Computed values

Q: What does r2SCAN+rVV10 give for HgSe (space group Pmmn)?
A: The 5d-projected local density of states at the Fermi level per eV per mercury atom is 0.00 and the 4p-projected local density of states at the Fermi level per eV per selenium atom is 0.003.

Task: estimate the MACE-MPA-0 (a learned potential that was trained on PBE), at its own relaxed structure and not DFT's result for In3Pd2 (space group P-3m1).
Answer: formation energy -0.48 eV per atom
Experimentally, it has a formation enthalpy of -285 kJ/mol (300 K, high-temperature direct drop calorimetry).

Task: estimate the an estimate of Ce³⁺'s light (r2SCAN+U ΔSCF and a learned potential's force constants) result for SrRbCl3 (space group R-3).
Answer: estimated ΔE_Stokes(Ce³⁺) 0.20 eV and estimated PL linewidth of each Ce(III) doublet component at T = 300 K 173 meV

Q: What does DFT-r2SCAN give for PdMg2La (space group Cmcm)?
A: The mean phonon frequency ⟨ω⟩ for La atoms is 83 cm-1, the mean phonon frequency ⟨ω⟩ for Mg atoms is 207 cm-1 and the mean phonon frequency ⟨ω⟩ for Pd atoms is 89 cm-1.

Task: estimate the r2SCAN with HSE06 band edges result for indium-site magnesium (MgIn) in Sn3In4O12 (space group P1) (site 1a at 0.53 0.29 0.18).
Answer: acceptor ionization energy (0/1−) 1.15 eV and (0/1−) charge transition level below the CBM 1.60 eV

Task: estimate the r2SCAN+rVV10 result for a sheet of PbO (space group Pnma) (1 layer).
Answer: cleavage energy E_cl 0.35 J/m2

Task: estimate the PET-OMat-S (machine-learned potential) result for HfGeS2 (space group R-3m).
Answer: frequency of the lowest Γ-point optical mode (negative values denote imaginary frequencies) 57.56 cm-1

Task: estimate the r2SCAN and HSE06 result for CrCuCaS3 (space group P2_1/m).
Answer: ion-clamped dielectric constant 7.24, phonon contribution to the static permittivity 7.50, refractive index n 2.69, Δn 0.361, reflectance in the transparent region below the gap 0.210 and electronic contribution to the polarizability 17.3 Å³ per formula unit

Task: estimate the r2SCAN shifted to the HSE06 gap result for HgCuKF6 (space group P312).
Answer: ordinary index n_o at 589 nm (E ⊥ c) 1.64 and refractive index for 589 nm light polarised parallel to the c-axis 1.55

Task: estimate the DFT-r2SCAN result for Pt2Rh3Ni3 (space group Pmmm).
Answer: shortest Ni–Pt bond length 2.61 angstrom, shortest Ni–Rh bond length 2.63 angstrom and shortest Rh–Rh distance 2.63 angstrom

Task: estimate the DFT-r2SCAN result for TiCa5N4F2 (space group Amm2) (remark: signs depend on the cell's orientation).
Answer: ionic part of the EO coefficient r23 2.46 pm/V, ionic part of the EO coefficient r42 1.98 pm/V, ionic part of the EO coefficient r33 -1.55 pm/V, ionic part of the EO coefficient r51 -0.82 pm/V and ionic part of the EO coefficient r13 0.15 pm/V

Q: What does DFT-HSE06 give for CrInPbCl6 (space group P312)?
A: The size of the largest magnetic moment inside any chromium atomic sphere is 2.79 μ_B.

Task: estimate the r2SCAN+rVV10 with HSE06 band edges result for a hydrogen vacancy defect (VH) in C15H13ClN2O2S (space group P-1) (site 2i at 0.37 0.48 0.38, in equilibrium with the phases into which the crystal would decompose) (remark: further charges may be stable).
Answer: formation energy in the 0 charge state with the Fermi level at the valence band maximum 2.01 eV and formation energy in the -1 charge state with the Fermi level at the valence band maximum 3.12 eV

Q: What does DFT-r2SCAN give for PdPbBaF6 (space group Aea2)?
A: The electric field gradient V_zz at Ba is -1.64 ×10²¹ V/m², the η_Q(Ba) is 0.44, the Ba quadrupolar coupling constant C_Q (absolute value) is 9.36 MHz, the highest zero-field quadrupole resonance frequency of the Ba nuclei is 4.83 MHz, the electric field gradient V_zz at Pb is 6.30 ×10²¹ V/m² and the η_Q(Pb) is 0.78.

Q: What does DFT-r2SCAN give for Ga6Pt2Pd (space group P-3m1)?
A: The electric field gradient V_zz at Pd is 0.67 ×10²¹ V/m², the η_Q(Pd) is 0.00, the Pd quadrupolar coupling constant C_Q (absolute value) is 10.8 MHz and the highest zero-field quadrupole resonance frequency of the Pd nuclei is 3.23 MHz.

Q: What does evGW0@PBEsol give for InCaCl3 (space group Cmcm) (on the lattice of CaInBr3)?
A: The computed VBM–CBM gap is 5.54 eV.

Q: What does r2SCAN+rVV10 give for a (110) slab of ZrCl4 (space group P2/c) (Cl-terminated, with Cl beneath)?
A: The Δz of surface Cl (positive away from the slab center) is 0.02 angstrom.

Q: What does DFT-r2SCAN give for TiNiIrPt (space group Pmmm)?
A: The total DOS at the Fermi energy calculated with SOC is 0.36 per eV per atom and the cohesive energy including spin-orbit coupling is 5.94 eV per atom.

Task: estimate the DFT-HSE06 result for Mg2Rb2S3 (space group C2/m).
Answer: computed VBM–CBM gap 3.39 eV

Task: estimate the r2SCAN+rVV10 result for Zn5Se4S (space group I-4).
Answer: bulk modulus B 70 GPa

Q: What does r2SCAN+rVV10 give for a sheet of CaSb2O4 (space group C2/m) (1 layer)?
A: The cleavage energy E_cl is 0.31 J/m2.

Task: estimate the r2SCAN+U+rVV10 result for MoHg3Te2F6 (space group C2/m).
Answer: 5p orbital population per Te atom (occupied states) 4.4, centroid of the occupied Te 5p PDOS (E_VBM = 0) -2.59 eV, 2p orbital population per F atom (occupied states) 5.6 and centroid of the occupied F 2p PDOS (E_VBM = 0) -4.25 eV

Task: estimate the DFT-PBEsol result for a (11-20) slab of InBaGe (space group P3m1) (9.1 Å film).
Answer: computed VBM–CBM gap 0.00 eV

Task: estimate the DFT-r2SCAN result for IrTi3Zr2 (space group R-3m).
Answer: volume-normalized absorption cross section of a small nanosphere in water (400–700 nm) 12 μm²/μm³ and volume-normalized absorption cross section of a small nanosphere in water (700–1350 nm) 4.6 μm²/μm³

Task: estimate the DFT-r2SCAN result for VNb3B7 (space group Cmcm).
Answer: real part of the dielectric constant at a wavelength of 633 nm -4.1 and imaginary relative permittivity (2nk) at 633 nm 23

Task: estimate the DFT-r2SCAN result for ZnBaSi (space group P6_3/mmc).
Answer: color coordinate L* 65, CIELAB a* 6, CIELAB yellow-blue coordinate b* -1 and CIE 1976 a,b chroma 6

Task: estimate the r2SCAN+rVV10 result for SnCrCsSe4 (space group Pm).
Answer: shortest Cr–Se bond length 2.55 angstrom, shortest Sn–Se bond length 2.66 angstrom and shortest Cs–Se bond length 3.55 angstrom

Q: What does r2SCAN+rVV10 give for C14H11N3O5 (space group P-1)?
A: The m_h* at 21° from [11−1] is 1.8 m0, the m_h* at 8° from [011] is 8.7 m0 and the m_h* at 27° from [1−11] is 32 m0.

Task: estimate the DFT-PBEsol result for Zr2AgAl (space group Pmmm) (remark: without LO-TO splitting).
Answer: top zone-centre optical mode 287 cm-1

Q: What does DFT-r2SCAN give for BiAg5Pd6 (space group Cmmm)?
A: The volume-normalized absorption cross section of a small nanosphere in water (400–700 nm) is 21 μm²/μm³ and the volume-normalized absorption cross section of a small nanosphere in water (700–1350 nm) is 4.9 μm²/μm³.

Task: estimate the r2SCAN+rVV10 result for In2SiS3 (space group P-1) (remark: without LO-TO splitting).
Answer: top zone-centre optical mode 571 cm-1

Task: estimate the DFT-r2SCAN result for V5La2Ba3O15 (space group P4/mmm).
Answer: formation energy -3.12 eV per atom